- SrMg6Cu6 (#71): r²SCAN N_4d(EF) of Sr in states/(eV·Sr atom) 1.18, N_3d(EF) of Cu in states/(eV·Cu atom) 0.085
- CaThH4 (#123): GGA-PBEsol mean atomic volume 12.9 Å³/atom
- rock-salt CdTe (Fm-3m): SCAN density of states N(E) averaged over approximately EF ± 0.2 eV 0.439 states/eV per atom, Fermi-surface average of vF 5.440 10⁵ m/s
- Ni3RuSi2 (#26): r²SCAN mean atomic volume 11.4 Å³/atom
- C12H16O2 (#2): r2SCAN+rVV10 shifted to the HSE06 gap RI (long-wavelength limit) 1.64, high-frequency dielectric constant 2.69, n at 589 nm 1.65, Δn (long-wavelength limit) 0.107, Δn at 589 nm 0.114, Abbe coefficient 60
- Sr2Pd3Ga (P63/mmc): r²SCAN imaginary part of the dielectric constant due to interband transitions at 0.5 eV 53, imaginary part of the dielectric constant due to interband transitions at 0.75 eV 43, imaginary part of the dielectric constant due to interband transitions at 1 eV 26, imaginary part of the dielectric constant due to interband transitions at 1.25 eV 18, imaginary part of the dielectric constant due to interband transitions at 1.5 eV 18, imaginary part of the dielectric constant due to interband transitions at 2 eV 13
- film of VB2(10-11) [P6/mmm] on MgAu(111) [Pm-3m]: r2SCAN+rVV10 ideal work of separation 2.00 J/m2, minimum interfacial distance 2.22 Å, work function of the film minus that of the substrate 0.33 eV
- Ba2NiUO6 (#225): HSE calculated smallest direct band-gap energy Eg,dir 3.24 eV, calculated energy gap including spin-orbit interaction 3.00 eV
- YPdF5 (P-1): r²SCAN mean on-site interatomic force constant (IFC) for Y 262 N/m, mean on-site interatomic force constant (IFC) for Pd 373 N/m, mean on-site interatomic force constant (IFC) for F 120 N/m
- FeCo2Zn (#225): r²SCAN mass density 8.71 g/cm³, energy above the convex hull of competing phases 88 meV/atom, cohesive energy per atom 3.95 eV per atom, electronic density of states at the Fermi level N(EF) 0.90 per eV per atom
- ordered Mg0.5Cd0.5Te (#123): GGA-PBEsol mean atomic volume 26.5 Å³/atom
- Cd2Si3GeO10 (#2): r²SCAN me* 0.36 m0
- pyrochlore thulium stannate: HSE (remark: 4f levels left out) calculated Eg 4.50 eV
- Ag2AuSn5P6 (#8): AMSET without the carriers' screening of phonons (r2SCAN's bands fitted to HSE06's, with spin-orbit coupling) relative contribution of polar optical phonons to electron scattering in the pure crystal at 900 K 92 %, thermoelectric power factor (PF) anisotropy ratio, best/worst axis, with electron doping optimised for the best axis (AMSET, T = 900 K) 1.2, (S²σ)_max along the best-performing axis (n-type, T = 900 K, AMSET) 40.5 μW/(cm K²), n-type electrical conductivity from AMSET at a carrier density of 10¹⁹ cm⁻³ and T = 900 K 126 S/cm, electron mobility at n = 10¹⁹ cm⁻³ and 900 K (AMSET) 78 cm²/(V s)
- Sr(OH)2·H2O (Pmc21): r2SCAN and r2SCAN+rVV10 largest component of the Pockels tensor 0.59 pm/V, maximum n³r 2.44 pm/V, largest n³r divided by the dielectric constant along the field 0.36 pm/V
- perovskite YTiO3: r2SCAN+U pressure coefficient of the highest-frequency mode 4.5 cm-1/GPa, mode Grüneisen parameter γ(ω_max) 1.29, lowest Grüneisen parameter among modes from 50 cm-1 upward 0.19, modulus of volume elasticity 186 GPa [measured: bulk modulus = 163 GPa (orthorhombic perovskite (GdFeO3 type), 295 K, synchrotron powder XRD in diamond-anvil cell)]
- Be4Si2O7(OH)2 (#36): revPBE elastic modulus C33 217 GPa, elastic modulus C44 83.9 GPa, elastic modulus C66 59.9 GPa
- AuTcBr6 (#12): r2SCAN+rVV10 E_above_hull 43 meV/atom, cohesive energy per atom 2.79 eV per atom, mass density 5.66 g/cm³, formation energy with SOC -0.362 eV per atom
- FeRh4Si2 (0001) surface (#166), 13.3 Å film: GGA-PBEsol magnetic moment 0.62 μB/atom
- Zn4Si (#87): GGA-PBEsol frequency of the lowest Γ-point optical mode (negative values denote imaginary frequencies) 99.85 1/cm
- K2SiS4 (#12): r2SCAN + SOC energy separation of the spin-split valence bands 0.00 meV, spin-splitting coefficient αVB 0.00 eV Å, spin splitting ΔCB 0.00 meV, CB spin-splitting coefficient α 0.00 eV Å
- CuC3N3H4Br (#2): r2SCAN and r2SCAN+rVV10 high-frequency dielectric constant 3.28, ionic contribution to the dielectric constant 1.12, refraction index 1.81, birefringence Δn 0.224, R (below Eg) 0.083, electronic polarizability 14.5 Å³ per formula unit
- Hf6Co4Cu5Au (Amm2), at 4 GPa: HSE mean atomic volume 15.3 Å³/atom
- MnFe5(PO4)6 (#1): r2SCAN+U shear modulus G 42.1 GPa, E-modulus 116 GPa, Poisson's ratio 0.37, mass density 3.51 g/cm³, hydrostatic bulk modulus 148 GPa, elastic anisotropy (universal index) 1.9